Ca₄YO(BO₃)₃ in No. 8, valence-band holes by r2SCAN with spin–orbit coupling => Seebeck coefficient (1e+18 cm⁻³ doping, 600 K) 757 uV/K, Seebeck coefficient (1e+19 cm⁻³ doping, 600 K) 559 uV/K, Seebeck coefficient (1e+20 cm⁻³ doping, 600 K) 361 uV/K, Seebeck coefficient (1e+21 cm⁻³ doping, 600 K) 165 uV/K
NiGe(101) (Pnma) grown on Ge(111) (Fd3̄m) by r2SCAN+rVV10 => minimum distance across the interface d_min 2.35 angstrom, dipole-induced potential shift at the interface -0.214 eV
CaAg₂PdF₆ in No. 12, electrons as charge carriers by r2SCAN with spin–orbit coupling (remark: The undoped crystal's own electrons and holes change the coefficient by 10 μV/K or more up to 10¹⁸ per cm³ at 900 K, and the second set's often at heavier doping and lower temperature too. Those values hang on the gap, and on giving electrons and holes the same relaxation time. r2SCAN usually makes a gap too narrow. HSE06 gives these bands a gap of 3.35 eV; The electrons are so heavy that they may hop rather than move in bands, which the calculation assumes) => Seebeck coefficient (1e+18 cm⁻³ doping, 900 K) -746 uV/K, Seebeck coefficient (1e+19 cm⁻³ doping, 900 K) -631 uV/K, Seebeck coefficient (1e+20 cm⁻³ doping, 900 K) -433 uV/K, Seebeck coefficient (1e+21 cm⁻³ doping, 900 K) -229 uV/K
CaVC in P-1 by r²SCAN => maximum local moment m_max 0.08 μ_B, magnetization 0.01 T, absolute value of the spin polarization at EF 1 %
rooseveltite (BiAsO₄) by r²SCAN => enthalpy of formation -1.43 eV per atom [experiment: BiAsO4 (phase not stated): formation enthalpy = -795.21 kJ/mol (298.15 K)]
Ca₅AgO₆ in No. 12 by r²SCAN => average volume per atom 13.6 Å³ per atom
BaAu₂GaGe in No. 119 by r²SCAN => 5p-projected electron count per Ba site in the occupied bands 6.0, occupied Ba 5p band center relative to the Fermi level -13.51 eV, 5d-projected electron count per Au site in the occupied bands 9.6, occupied Au 5d band center relative to the Fermi level -4.93 eV, 4s-projected electron count per Ga site in the occupied bands 1.5, occupied Ga 4s band center relative to the Fermi level -5.98 eV
KBr(100) (Fm3̄m) grown on GeTe(112̄0) (R3m) by r2SCAN+rVV10 => work per unit area to separate the interface into two free surfaces 0.210 J/m², minimum distance across the interface d_min 3.26 angstrom, dipole-induced potential shift at the interface -0.534 eV
Nb₂PtSe₂S₄ in No. 12, 300 K by r2SCAN+rVV10 => upper cut-off frequency enclosing 50% of the integrated spectral thermal conductivity κ(ω) 46 cm⁻¹, upper cut-off frequency enclosing 90% of the integrated spectral thermal conductivity κ(ω) 162 cm⁻¹
B6O in R-3m, electrons by r2SCAN with spin–orbit coupling => Seebeck coefficient (1e+18 cm⁻³ doping, 300 K) -351 uV/K, Seebeck coefficient (1e+19 cm⁻³ doping, 300 K) -167 uV/K, Seebeck coefficient (1e+20 cm⁻³ doping, 300 K) -46 uV/K
Ir3Ga4 in R-3m by r²SCAN => modulus of elasticity in shear 61.8 GPa, Young's modulus 168 GPa, ν 0.36, ρ 13.5 g/cm3, bulk modulus under hydrostatic loading 201 GPa, universal anisotropy index A^U 0.43
Ba₃W₂O₉ in No. 167 by r²SCAN => magnetization M 0.00 μ_B/atom
NbP₂NCl₁₂ in No. 15 by r2SCAN+rVV10 => me* 12.00 m_e
Pb2Cu(OH)4Cl2 in P4mm by r2SCAN+rVV10 (remark: without LO-TO splitting) => maximum zone-center phonon frequency (no LO-TO splitting) 3627 cm⁻¹ [experiment: highest zone-centre phonon = 3525 cm⁻¹ (Raman microprobe at 633 nm)]
KW3Cl9 in P-31m by HSE06 => calculated bandgap 1.38 eV
MgZrRh₂ in No. 225 by PBEsol => magnetization M 0.00 μ_B/atom
Ca₂Au₂Hg₃ in No. 65 by r²SCAN => PDOS(EF) of calcium 3d orbitals per eV per atom of Ca 0.33, PDOS(EF) of gold 5d orbitals per eV per atom of Au 0.036, PDOS(EF) of mercury 5d orbitals per eV per atom of Hg 0.008
ZrTa₂N₄ in No. 63 by r2SCAN, from the optical spectrum => plasma frequency ωp of the free electrons 3.45 eV
ScNiGa in No. 189, under uniaxial strain of -1.5% in the [11̄00] direction by PBEsol => average volume per atom 15.0 Å³ per atom
pyrite-type CoTe₂ by r²SCAN => ρ 8.393 g/cm3, average nearest-neighbour interatomic distance 2.591 angstrom, a-axis lattice constant 6.288 angstrom, mean interatomic distance between cobalt and its 6 nearest neighbouring atoms 2.591 angstrom [experiment: a = 6.318 Å (pyrite, synthesized under high pressure); CoTe2 (marcasite, Pnnm): density = 8 g/cm³ (from X-ray cell)]
InPSe₂S₂ in No. 1 by r2SCAN+rVV10 => E above hull 26 meV per atom, cohesion energy 3.37 eV per atom, ρ 3.93 g/cm3
TlNbOBr₄ in No. 5 by r2SCAN and r2SCAN+rVV10 (remark: signs depend on the cell's orientation) => electro-optic coefficient r22 10.4 pm/V, electro-optic coefficient r43 7.11 pm/V, electro-optic coefficient r32 2.85 pm/V, electro-optic coefficient r12 2.70 pm/V, electro-optic coefficient r61 2.50 pm/V, electro-optic coefficient r63 -2.27 pm/V
zinc-blende ZnS, migration of the Hf interstitial, 2+ charge state by RPA+ on r2SCAN's orbitals (remark: this method missed its lab check) => migration energy Em for 3D transport 0.68 eV
SrCoCmO₄ in No. 107 by r2SCAN+U => first-neighbor distance r(Co–O) 1.89 angstrom, closest curium–oxygen separation 2.35 angstrom, first-neighbor distance r(Sr–O) 2.41 angstrom
LaY₃Ti₄O₁₂ in No. 6 by HSE06 => calculated minimum direct energy gap 2.10 eV
Bi₂NiZrO₆ in No. 14 by r2SCAN+U => bulk modulus B0 156 GPa
Tm₂YbS₄ in No. 62 by r²SCAN => electronic density of states at the Fermi level N(EF) 0.34 per eV per atom
Ca(HF2)2 in Fddd by r²SCAN => average phonon frequency of the Ca atoms 214 cm⁻¹, average phonon frequency of the H atoms 1267 cm⁻¹, average phonon frequency of the F atoms 283 cm⁻¹
CoSb2-type RhP₂ by r²SCAN => smallest phosphorus–phosphorus separation d_min 2.22 angstrom, first-neighbor distance r(Rh–P) 2.32 angstrom
PbSiO₃ in No. 13 by PBE => a-axis lattice constant 11.415 angstrom, b 7.184 angstrom, lattice parameter c 13.239 angstrom, lattice parameter β 119.53 degrees [experiment: a = 11.195, b = 7.037 Å (single crystal, single-crystal X-ray diffraction, on the paper's own axes)]
Ti₂IrGa in No. 65 by r²SCAN => absolute value of the spin moment μS at the Ti site (SOC included) 0.32 μ_B
TaNi2S3 in P21/m, sheet, 2 layers by r2SCAN+D3(BJ) => cleaving energy 0.51 J/m²